TM predicts that Cl substituting for Br in Sr2H2BrI (P4mm) (1 in 4) has a computed largest energy gap near the Fermi level of 3.657 eV and a computed HOMO-LUMO energy gap ΔEHL of 3.657 eV.
AM05 gives M'-type LuTaO4 a computed largest energy gap near the Fermi level of 3.941 eV and a computed HOMO-LUMO energy gap ΔEHL of 3.941 eV.
HSE06 gives an antimony substitutional on phosphorus (SbP) (site 3 of 5) in monoclinic GaAl5P5As (No. 6) (site fraction 1/10) a computed largest energy gap near the Fermi level of 1.700 eV and a computed HOMO-LUMO energy gap ΔEHL of 1.700 eV.
HSE06 gives Te substituting for Sb in InAlPSb (Cc) (1 in 8) a computed largest energy gap near the Fermi level of 1.522 eV and a computed HOMO-LUMO energy gap ΔEHL of 0.000 eV.
HISS gives a tantalum substitutional on calcium (TaCa) (10-fold site) in orthorhombic Ca3SiO (No. 74) (site fraction 1/18) a computed largest energy gap near the Fermi level of 0.283 eV, a computed HOMO-LUMO energy gap ΔEHL of 0.283 eV, a net spin magnetization integrated over the cell of 3 μB and a largest single-site spin moment (m_max) of 1.366 μB. Experiment gives undoped Ca3SiO (Imma) a band gap of 0.87 eV (powder, diffuse reflectance).
BEEF-vdW gives Cd2SSe (P-4m2) a computed largest energy gap near the Fermi level of 0.833 eV and a computed HOMO-LUMO energy gap ΔEHL of 0.833 eV.
DD-PBE0 predicts that rhombohedral Zn2GeO4 (No. 148) has a computed largest energy gap near the Fermi level of 5.337 eV and a computed HOMO-LUMO energy gap ΔEHL of 5.337 eV. When it is measured, the band gap is 4.4 eV (powder, diffuse reflectance).
HSE06 predicts that neutral antisite selenium on the antimony sublattice (SeSb) in a sheet of Bi4Sb2SeTe8 (supercell of 30 atoms) has a computed largest energy gap near the Fermi level of 0.485 eV and a computed HOMO-LUMO energy gap ΔEHL of 0.000 eV.
DD-RSH-CAM predicts that Na3NbS2Se2 (Fmm2) has a computed largest energy gap near the Fermi level of 2.810 eV and a computed HOMO-LUMO energy gap ΔEHL of 2.810 eV.
DSH predicts that Pb substituting for Ga in hexagonal YGaO3 (P63cm) (1 in 6) has a computed largest energy gap near the Fermi level of 2.105 eV and a computed HOMO-LUMO energy gap ΔEHL of 0.000 eV.
DD-r²SCANH gives a selenium substitutional on oxygen (SeO) (site 1 of 2) in rhombohedral MoO2 (No. 160) (site fraction 1/24) a computed largest energy gap near the Fermi level of 1.227 eV and a computed HOMO-LUMO energy gap ΔEHL of 1.227 eV.
HSE06 gives cubic SnTe a computed largest energy gap near the Fermi level of 0.262 eV and a computed HOMO-LUMO energy gap ΔEHL of 0.262 eV. Experimentally, it has a band gap of 0.3 eV (NaCl type).
rMS-RPBEl predicts that monoclinic As2S5 (No. 15) has a computed largest energy gap near the Fermi level of 1.695 eV and a computed HOMO-LUMO energy gap ΔEHL of 1.695 eV. When As2S5 (amorphous) is measured, the optical gap is 2.2 eV (optical absorption edge).
HSE06 predicts that a phosphorus substitutional on tin (PSn) in α-PbO2-type SnO2 (No. 60) (site fraction 1/8) has a computed largest energy gap near the Fermi level of 2.304 eV and a computed HOMO-LUMO energy gap ΔEHL of 0.000 eV. Experimentally, SnO2 (Pbcn) has a band gap of 3.74 eV (film, optical transmission).
HSE06 predicts that neutral antisite phosphorus on the gallium sublattice (PGa) (site 2 of 5) in monoclinic InGa5P5As (No. 8) (supercell of 36 atoms) has a computed largest energy gap near the Fermi level of 0.342 eV and a computed HOMO-LUMO energy gap ΔEHL of 0.104 eV.
HSE06+D3(BJ) predicts that a nitrogen substitutional on sulfur (NS) in trigonal Sn2TeS6 (No. 162) (site fraction 1/18) has a computed largest energy gap near the Fermi level of 1.236 eV and a computed HOMO-LUMO energy gap ΔEHL of 0.000 eV.
DD-RSH-CAM gives orthorhombic Mg2OS (No. 59) a computed largest energy gap near the Fermi level of 5.204 eV and a computed HOMO-LUMO energy gap ΔEHL of 5.204 eV.
MGGAC gives trigonal Hg2Zn4S5Se (No. 156) a computed largest energy gap near the Fermi level of 1.680 eV and a computed HOMO-LUMO energy gap ΔEHL of 1.680 eV.
HSE06 gives rhombohedral LiAg2BiCl6 (No. 146) a computed largest energy gap near the Fermi level of 4.339 eV and a computed HOMO-LUMO energy gap ΔEHL of 4.339 eV.
HISS predicts that chalcopyrite AgInS2 (I-42d) has a computed largest energy gap near the Fermi level of 1.942 eV and a computed HOMO-LUMO energy gap ΔEHL of 1.942 eV. In the lab, it shows a band gap of 1.9 eV (chalcopyrite).
HSE06 predicts that neutral interstitial zinc (Zn_i) in monoclinic CdHgZn6Te8 (No. 8) (supercell of 32 atoms) has a computed largest energy gap near the Fermi level of 0.995 eV and a computed HOMO-LUMO energy gap ΔEHL of 0.995 eV.
GW (G₀W₀@r²SCAN) predicts that a tellurium substitutional on sulfur (TeS) (next to 2 Sn and 1 Zr) in monoclinic ZrSn3S4Se4 (No. 12) (site fraction 1/8) has a computed largest energy gap near the Fermi level of 0.558 eV and a computed HOMO-LUMO energy gap ΔEHL of 0.558 eV.
mBEEF gives Co substituting for Mg in MgC2 (P42/mnm) (1 in 16) a computed largest energy gap near the Fermi level of 2.247 eV and a computed HOMO-LUMO energy gap ΔEHL of 2.247 eV.